DFT results

According to r2SCAN+rVV10, the C49-structured TiSi$_{2}$ (111)–Ir (111) interface (remark: this method failed its lab check) has a work of separation of 4.34 J/m², a work of adhesion (at most twice the metal's surface energy) of 4.34 J/m² and a contact angle of 60 degrees.
According to r2SCAN, AsSc$_{3}$Se$_{2}$ (Immm) has an interband ε2 (3 eV) of 5.6 and an interband ε2 (5 eV) of 8.8.
According to MS2, low cristobalite (O$_{2}$Si) has a theoretical smallest direct gap of 6.039 eV. Experimentally, O2Si (P42/mnm) has an optical gap of 8.75 eV (single crystal, 290 K, optical absorption threshold).
According to PBEsol, a rhenium-for-hafnium substitution (ReHf) in hafnon (HfO$_{4}$Si) (1 in 8) has a lattice constant a of 6.562 Å, a lattice constant c of 5.969 Å and a change in volume per atom of -0.549 %.
According to r2SCAN50, monoclinic InSe (C2/m) (+3.38% shear strain between [010] and [100]) has a theoretical smallest direct gap of 4.086 eV. As measured, unstrained InSe (hexagonal layered) has a smallest direct gap of 1.4 eV.
At the r2SCAN+rVV10 level, Cs$_{3}$S$_{3}$Sc (C2/m) shows an energy above hull of 0.0 meV/atom, a cohesive energy of 3.98 eV/atom and a density of 3.46 g/cm³.
At the TM level, Sc2InN3 (P-3m1) (-3.6% biaxial strain in the (0001) plane, other dimensions held) shows an energy relative to the unstrained cell of 55.26 meV/atom and a mean in-plane stress, positive in tension of -21.51 GPa.
At the r2SCAN level, AsPd$_{2}$Pt (Cmcm) shows a mean Bader basin volume (Pd) of 15.2 Å³, a mean Bader basin volume (Pt) of 18.7 Å³ and a mean Bader basin volume (As) of 13.1 Å³.
At the HSE06 level, Bi-2234 (Bi$_{2}$Ca$_{3}$Cu$_{4}$O$_{12}$Sr$_{2}$) shows a theoretical band gap of 0.0 eV.
According to r2SCAN, AlCo$_{2}$Ni (P4/mmm) (-3% uniaxial strain along [110], other dimensions held) has a lowest optical phonon at the zone centre (negative if imaginary) of 189.5 cm⁻¹.
According to r2SCAN+rVV10, the CoSi$_{2}$ (110)/ML PtSe$_{2}$ contact has a unrelaxed work of separation of 0.935 J/m², a spacing of 2.368 Å, a work function of the contact of 5.052 eV and a change of vacuum level on adding the sheet of -0.121 eV.
According to r2SCAN, BiMg$_{2}$Pd$_{8}$ (Immm) has a resistivity times mean free path along worst axis of 21.7 ×10⁻¹⁶ Ω m².
According to r2SCAN+rVV10 with HSE06 band edges, cubic NaF (100) on a monoclinic Sc$_{2}$Si$_{2}$O$_{7}$ (010) substrate, coincidence cell 2 has a valence offset (film less substrate) of -1.85 eV and a conduction offset (film less substrate) of 0.602 eV.
At the r2SCAN level, CoRh4Al5 (P4/mmm) shows a mean Bader charge (Co) of -1.87 e, a mean Bader charge (Rh) of -2.11 e and a mean Bader charge (Al) of 2.06 e.
According to HSE06, CHF$_{2}$KO$_{4}$S$_{2}$ (P2$_{1}$/c) has an electronic permittivity of 2.30, a refractive index of 1.52, a birefringence of 0.128, a reflectance below the gap of 0.042 and an electronic polarisability of 10.7 Å³ per formula unit.
According to r2SCAN, Ta2V4In3C3 (C2/c) has a states at the Fermi level per eV per atom of its element (Ta 5d) of 0.45, a states at the Fermi level per eV per atom of its element (V 3d) of 1.12, a states at the Fermi level per eV per atom of its element (In 5s) of 0.010, a states at the Fermi level per eV per atom of its element (In 5p) of 0.14 and a states at the Fermi level per eV per atom of its element (C 2p) of 0.054.
At the SevenNet-0 (machine-learned potential) level, AlZn$_{3}$ (C2/m) (+2% biaxial strain in the (010) plane) shows a lowest optical phonon at the zone centre (negative if imaginary) of 63.93 cm⁻¹.
At the CHGNet 0.3.0 (machine-learned potential) level, SnSi3 (Imm2) (-1.6% uniaxial strain along [001]) shows a volume of 24 Å³/atom.
According to r2SCAN, Al$_{6}$GaHf (Cmmm) has a bulk modulus of 94 GPa.
At the r2SCAN+rVV10 with HSE06 band edges level, a sulfur-on-tin antisite (SSn) in S$_{4}$SnSr$_{2}$ (Ama2) (in the growth that favours it most) (remark: further charges may be stable) shows a formation energy with Fermi level in mid gap of 2.34 eV.
At the r2SCAN level, Hf5ZrCo6 (Immm) shows a field gradient Vzz (Zr) of 0.14 ×10²¹ V/m², a field gradient's asymmetry (Zr) of 0.65, a quadrupole coupling size (Zr) of 0.606 MHz and a highest NQR line (Zr) of 0.170 MHz.
At the HSE06 level, a CdS(10-14) slab (R3m) (Cd-terminated, with Cd and S beneath, from the bulk band edges) shows a surface electron affinity of 3.9 eV. In the lab, CdS (P63mc) shows a surface electron affinity of 4.8 eV (single crystal, photoemission).
At the AM05 level, InTa$_{3}$ (P6$_{3}$/mmc) shows a density of states within about 0.2 eV of the Fermi level of 1.342 states/eV per atom.
At the r2SCAN level, InNiSe$_{2}$ (Cc) (remark: metallic, and in good metals electrons carry most of the heat) shows a bulk over shear modulus of 3.29, a longitudinal sound speed of 3.78 km/s, a transverse sound speed of 1.76 km/s, a mean sound speed of 1.98 km/s, a Debye temperature of 204 K and a minimum lattice thermal conductivity of 0.49 W/(m K).
According to r2SCAN, C$_{2}$RuSc$_{2}$ (P4/mbm) has a states at the Fermi level of 0.22 per eV per atom.
According to PBEsol, ordered Ga$_{0.75}$Al$_{0.25}$As$_{0.5}$P$_{0.5}$ (Pmm2) has a theoretical smallest direct gap of 1.229 eV.
At the r2SCAN level, PZn (P-1) (at 300 K) shows a frequency below which heat is carried (50%) of 57 cm-1 and a frequency below which heat is carried (90%) of 133 cm-1.
At the PBEsol+D3 level, Al$_{2}$MgTe$_{4}$ (R-3m) shows a volume of 30 Å³/atom.
According to r2SCAN, Au10Zn2Bi (Fmmm) has a colour CIELAB (L*) of 81, a colour CIELAB (a*) of 2, a colour CIELAB (b*) of 3 and a colour CIELAB (C*) of 4.
At the HSE06 level, the 2p3/2 core orbital of magnesium in alpha-GeMg$_{2}$O$_{4}$ shows a binding energy from the valence band top of 46.74 eV.
At the r2SCANh level, O$_{4}$SiZn$_{2}$ phase IV shows a volume of 11 Å³/atom. Measurements on O4SiZn2 (R-3) find a volume of 12.46 Å³/atom (diffraction).
According to Boltzmann equation in r2SCAN, Ca$_{2}$InO$_{6}$Ta (P2$_{1}$/c) has a share of the lattice thermal conductivity that is tunnelling between modes at 300 K by the Boltzmann equation in r2SCAN of 11.20 %, a ratio of the best direction's lattice thermal conductivity to the worst's at 300 K by the Boltzmann equation in r2SCAN of 1.13, a lattice thermal conductivity in its worst direction at 300 K by the Boltzmann equation in r2SCAN of 4.71 W/(m K), a mean width of the phonons, as a share of their frequency, at 300 K by the Boltzmann equation in r2SCAN of 2.37 % and a mean lattice thermal conductivity in r2SCAN at 300 K of 5 W/(m K).